Computed values

K$_3$GaH$_2$F$_4$ (space group C2/m)
functional: HSE
calculated minimum vertical band gap: 7.217 eV

Ag$_5$SbSe$_4$ (space group Immm)
functional: r²SCAN
K$_0$: 59 GPa

actinium oxychloride (AcOCl) (space group P4/nmm)
functional: r²SCAN
ν of the strongest IR band: 294 cm^-1
maximum IR mode intensity: 1054 km/mol
ΣI_IR: 1650 km/mol
wavenumber of the highest-lying longitudinal polar phonon: 512 cm^-1

Rb$_2$In$_3$ intermetallic (space group I4/mmm)
functional: r²SCAN
remark: without LO-TO splitting
ω$_{max}$(Γ): 201 cm^-1

CaFeZrNbO7 (space group Cc)
functional: r2SCAN+U
energy offset ΔE to the next same-spin valence band: 0.00 eV

strontium neptunium zirconium oxide SrNpZrO$_6$ (space group P$\bar{3}$1c)
functional: r2SCAN+U
net spin moment: 0.1 μ_B/atom

AgVTeO5 (space group P21/c), (001) surface, ending in half a plane of O over Te, Ag, O, O, O, V, half a plane of O and 2 O
functional: r²SCAN
position of filled surface states above the valence band edge: 0.25 eV
mean tensile surface stress (τ$_{11}$ + τ$_{22}$)/2: 0.0 N/m

Na$_4$Al$_3$Si$_3$O$_{12}$I (space group P$\bar{4}$3n)
functional: r²SCAN
abs(C$_Q$) for O: 3.75 MHz
highest O NQR frequency: 1.11 MHz
V$_{zz}$(I): 0.00 ×10²¹ V/m²

Bi6US12 (space group R-3)
functional: r2SCAN+rVV10
mean atomic volume: 26 Å3/atom

Sc3InS6 (space group R3), S vacancy, site 9b at 0.0 0.69 0.6, in the growth that favours it most
functional: r2SCAN with HSE06 band edges
remark: further charges may be stable
E$_{form}$ at the VBM (q = +2): -1.08 eV
E$_{form}$ at the VBM (q = +1): 0.87 eV
E$_{form}$ at the VBM (q = 0): 2.24 eV

C$_6$H$_6$AgBF$_4$N$_4$ (space group Pc)
functional: r2SCAN+rVV10
44 component of the elastic stiffness tensor in Voigt notation: 4.0 GPa
55 component of the elastic stiffness tensor in Voigt notation: 20.2 GPa
66 component of the elastic stiffness tensor in Voigt notation: 3.1 GPa
15 component of the elastic stiffness tensor in Voigt notation: -18.5 GPa
25 component of the elastic stiffness tensor in Voigt notation: 0.4 GPa
35 component of the elastic stiffness tensor in Voigt notation: -7.1 GPa

nickel tin fluoride NiSnF$_4$ (space group C2)
functional: r2SCAN+U+rVV10
formation energy per atom: -2.3 eV per atom

hafnium zirconium iridium antimonide Hf$_3$Zr$_3$IrSb$_2$ (space group P$\bar{6}$2m)
functional: r²SCAN
11 component of the elastic stiffness tensor in Voigt notation: 223 GPa
12 component of the elastic stiffness tensor in Voigt notation: 96.1 GPa
13 component of the elastic stiffness tensor in Voigt notation: 87.2 GPa
33 component of the elastic stiffness tensor in Voigt notation: 196 GPa
44 component of the elastic stiffness tensor in Voigt notation: 89.7 GPa

TaN(11$\bar{2}$0) [P$\bar{6}$2m]/MgCN$_2$(11$\bar{2}$0) junction
functional: r2SCAN+rVV10
minimum distance across the interface d$_{min}$: 2.14 Å

SrFe$_2$Al$_{10}$ intermetallic (space group Cmcm)
functional: r²SCAN
Sr 4d partial density of states at the Fermi level per eV per Sr atom: 0.20
Fe 3d partial density of states at the Fermi level per eV per Fe atom: 0.82
Al 3p partial density of states at the Fermi level per eV per Al atom: 0.15

AcOBr(001) on top of AlInAs$_2$(001) [zincblende (100)]
functional: r2SCAN+rVV10 with HSE06 band edges
band offset VBM(AcOBr) − VBM(AlInAs$_2$): -2.79 eV
band offset CBM(AcOBr) − CBM(AlInAs$_2$): 0.99 eV

lead zinc oxide Pb$_{23}$ZnO$_{24}$ (space group Amm2)
functional: HSE06+D3
net spin moment: 0.0 μ_B/atom

PtCuAu$_6$ intermetallic (space group P4/mmm)
functional: r²SCAN
11 component of the elastic stiffness tensor in Voigt notation: 214 GPa
12 component of the elastic stiffness tensor in Voigt notation: 137 GPa
13 component of the elastic stiffness tensor in Voigt notation: 155 GPa
33 component of the elastic stiffness tensor in Voigt notation: 184 GPa
44 component of the elastic stiffness tensor in Voigt notation: 33.4 GPa
66 component of the elastic stiffness tensor in Voigt notation: 13.6 GPa

MnIrPtAu (space group Pmmm), on the lattice of TiIrPtAu
functional: GGA-PBEsol
lowest zone-center optical phonon frequency (negative if imaginary): 91.19 cm^-1

Cs2SnVCl6 (space group Fm-3m)
functional: r2SCAN+U+rVV10
shortest V–Cl bond length: 2.49 Å
shortest Sn–Cl bond length: 2.77 Å
shortest Cs–Cl bond length: 3.73 Å

germanium disulphide (GeS$_2$) (space group I$\bar{4}$2d), +2% biaxial strain parallel to (100)
functional: GGA-PBEsol
electron effective mass: 0.89 m_0

Ba$_4$Sb$_2$O(001) on top of Si(100), lattice match 4
functional: r2SCAN+rVV10 with HSE06 band edges
band offset VBM(Ba$_4$Sb$_2$O) − VBM(Si): 0.229 eV
band offset CBM(Ba$_4$Sb$_2$O) − CBM(Si): 0.0694 eV

LiAlGe$_2$N$_4$ (space group Pc), point defect $\mathrm{Vac_{N}}$
functional: the study of a defect in HSE06 (with r2SCAN's lattice and size correction)
HSE06 donor charge transition level below the conduction band minimum: 1.72 eV
defect acceptor charge transition level (CTL) relative to E$_V$ from the HSE06 hybrid functional: 3.31 eV
distance of the deepest anion-vacancy transition level from the closest band edge in HSE06: 1.72 eV

orthorhombic diindium triselenide (In$_{2}$Se$_{3}$) (space group Imm2, no. 44), Dy substitutional on In, in the growth regime where the defect forms most readily
functional: r2SCAN+rVV10 with HSE06 band edges
E$_{form}$ at the VBM (q = +1): 1.37 eV
E$_{form}$ at the VBM (q = 0): 1.49 eV

scandium titanium oxide Sc$_2$Ti$_2$O$_7$ (space group C2/m)
functional: GW (G₀W₀@r2SCAN)
calculated energy band gap: 6.0 eV

ordered In$_{0.5}$Ga$_{0.5}$O (space group R$\bar{3}$m), holes in the valence band
functional: r2SCAN+SOC
remark: The undoped crystal's own electrons and holes change the coefficient by 10 μV/K or more up to 10¹⁹ per cm³ at 300 K, up to 10²⁰ at 600 K and up to 10²⁰ at 900 K, and the second set's often at heavier doping and lower temperature too. Those values hang on the overlap, and on giving electrons and holes the same relaxation time. r2SCAN can close a real gap. HSE06 gives these bands a gap of 0.05 eV
maximum S²σ/τ at 300 K: 5.2 ×10¹⁰ W/(m K² s)
maximum S²σ/τ at 600 K: 10 ×10¹⁰ W/(m K² s)
maximum S²σ/τ at 900 K: 15 ×10¹⁰ W/(m K² s)

tetragonal SiS2 (space group I-42d), at 3 GPa
functional: rSCAN
mean atomic volume: 20 Å3/atom
expt.: SiS2 (I-42d) at ambient pressure: volume 21.34 Å³/atom (diffraction)

HfSe$_2$S (space group P2$_1$/m), (100)-oriented surface, outermost layer Se, subsurface Hf, from the bulk band edges
functional: r2SCAN+rVV10
surface electron affinity χ: 4.8 eV

MgNbCoIr intermetallic (space group F$\bar{4}$3m)
functional: r²SCAN
Nb 4d partial density of states at the Fermi level per eV per Nb atom: 0.61
Co 3d partial density of states at the Fermi level per eV per Co atom: 0.32
Ir 5d partial density of states at the Fermi level per eV per Ir atom: 0.26

hexagonal WC (space group P-6m2)
functional: r²SCAN
interband contribution to ε$_2$ at 3 eV: 21
interband contribution to ε$_2$ at 5 eV: 16

Ca3Cu8O11 (space group P2/m)
functional: r2SCAN+U
highest magnetic moment on any atom: 0.63 μB
magnetization: 0.00 T

CeAu2ZnGe (space group I4mm)
functional: r²SCAN
total DOS at the Fermi energy calculated with SOC: 0.42 per eV per atom